| Crystal | Space group | Case | Functional | Remark | Result | expt. |
|---|---|---|---|---|---|---|
| Na$_3$In$_5$F$_{12}$ | Im$\bar{3}$ | - | r2SCAN+rVV10 | - | formation energy -2.42 eV per atom | - |
| BaSe$_2$ | C2/c | - | r2SCAN+rVV10 | - | rms displacement along one axis at 298 K (Ba) 0.125 Å; rms displacement along one axis at 298 K (Se) 0.135 Å | - |
| (0001) Tb$_3$Co$_{11}$B$_4$ surface | P6/mmm | 3 Co termination above TbB$_2$, 3 Co and TbB$_2$ | r2SCAN | - | work function 4.56 eV | - |
| Zn3Te2Se | Cc | Se on Zn's site, site 4a at 0.03 0.42 0.02 | r2SCAN+rVV10 with HSE06 band edges | further charges may be stable | emission width at 300 K (hole capture at charge -2) 0.39 eV | - |
| Sc$_2$MnInC | P4/mmm | - | r2SCAN | - | mean spins with what they induce (Mn) 3.19 μB | - |
| ScVO$_2$(SO$_3$)$_2$ | P2$_1$/c | - | HSE06 | - | calculated least direct gap 3.60 eV; density 2.81 g/cm³; energy above competing phases 190 meV/atom | - |
| Y3Al3Cr2O12 | Ia-3d | at 600 K | r2SCAN+U | - | isotopically pure lattice thermal conductivity 5.2 W/(m K); isochoric heat capacity 3.36 MJ/(m³ K); heat capacity weighted anharmonic linewidth percent of frequency 2.5; cubic forces at classical thermal displacements percent of harmonic 19 | - |
| K$_2$NaCu$_2$Cl$_6$ | C2/m | - | r2SCAN+U+rVV10 | - | quadrupole coupling size (Na) 1.28 MHz; highest NQR line (Na) 0.712 MHz; field gradient Vzz (Cu) -3.63 ×10²¹ V/m²; field gradient's asymmetry (Cu) 0.34; quadrupole coupling size (Cu) 19.3 MHz; highest NQR line (Cu) 9.84 MHz | - |
| Li$_2$Pd | P6/mmm | - | r2SCAN+rVV10, from the Fermi surface | - | mean plasma frequency 6.06 eV | - |
| La3CuAl2O9 | P-3m1 | - | r2SCAN | - | bulk modulus 203 GPa | - |
| Li(O$_2$)$_4$ | R$\bar{3}$m | - | r2SCAN+rVV10 | - | vibrational free energy (50 K) 69 meV/atom; vibrational free energy (100 K) 66 meV/atom; vibrational free energy (200 K) 51 meV/atom; vibrational free energy (298 K) 28 meV/atom; vibrational free energy (600 K) -80 meV/atom; vibrational free energy (1000 K) -278 meV/atom | - |
| NbS$_2$Cl$_2$ | C2/m | - | r2SCAN+rVV10 | - | formation energy -1.28 eV per atom | - |
| Ca$_2$Ir$_4$InSn$_3$ | P$\bar{4}$m2 | - | r2SCAN | - | mean Bader charge (Ca) 1.47 e; mean Bader charge (Ir) -1.27 e; mean Bader charge (In) 0.58 e; mean Bader charge (Sn) 0.51 e | - |
| K5CuSb2 | R-3m | - | r2SCAN + spin-orbit coupling | The undoped crystal's own electrons and holes change the coefficient by 10 μV/K or more up to 10¹⁸ per cm³ at 900 K, and the second set's often at heavier doping and lower temperature too. Those values hang on the gap, and on giving electrons and holes the same relaxation time. r2SCAN usually makes a gap too narrow. HSE06 gives these bands a gap of 1.34 eV | undoped Seebeck coefficient with scattering by density of states (900 K) -682 μV/K | - |
| Ti2InC | P63/mmc | In and Ti on each other's sites, charge: 0 | r2SCAN | - | energy to exchange two nearby atoms 4.70 eV | - |
| amorphous W58Ni28Si14 | - | - | r2SCAN | a learned potential made the glass | density 14.995 g/cm³; mean coordination 12.39; mean bond length 2.720 Å; formation energy 0.117 eV/atom | - |
| SeIBr | Cm | - | r2SCAN+rVV10 | - | energy above hull 25 meV/atom; cohesive energy 1.92 eV/atom; density 4.34 g/cm³; formation energy with spin-orbit coupling -0.046 eV/atom | - |
| HfV$_2$PtS$_8$ | C2/m | - | SevenNet-0 (machine-learned potential) | - | lowest optical phonon at the zone centre (negative if imaginary) -71.84 cm⁻¹ | - |
| HfGa | Pbcm | compare: structure | LDA | - | calculated band gap in LDA 0.00 eV | - |
| C$_7$H$_{14}$NNaO$_9$P$_2$ | P$\bar{1}$ | - | r2SCAN+rVV10 | - | electron density of states mass 10 m_e; effective density of conduction states at 300 K 8.3e+20 per cm³; distance to the next conduction band 0.04 eV; hole mass 11 m_e; hole density of states mass 10 m_e; effective density of valence states at 300 K 8.2e+20 per cm³ | - |
| hexagonal MnPtGa | - | - | r2SCAN | - | sizes of spin moments (with spin-orbit coupling, Mn) 4.02 μB; net spin moment (with spin-orbit coupling) 4.01 μB per formula unit | - |
| BaCu$_2$GeS$_4$ | P3$_1$21 | - | revTPSS | - | volume 21.6 Å³ per atom | BaCu2GeS4 (P31): volume = 21.65 Å³/atom (diffraction) |
| N$_3$Cl | Cmc2$_1$ | external pressure of 4 GPa | HSE06+D3 | - | mean electron effective mass 1.10 electron masses | - |
| Sr$_3$Co$_2$RuO$_9$ | P1 | - | HSE06 | - | calculated band gap 0.80 eV | - |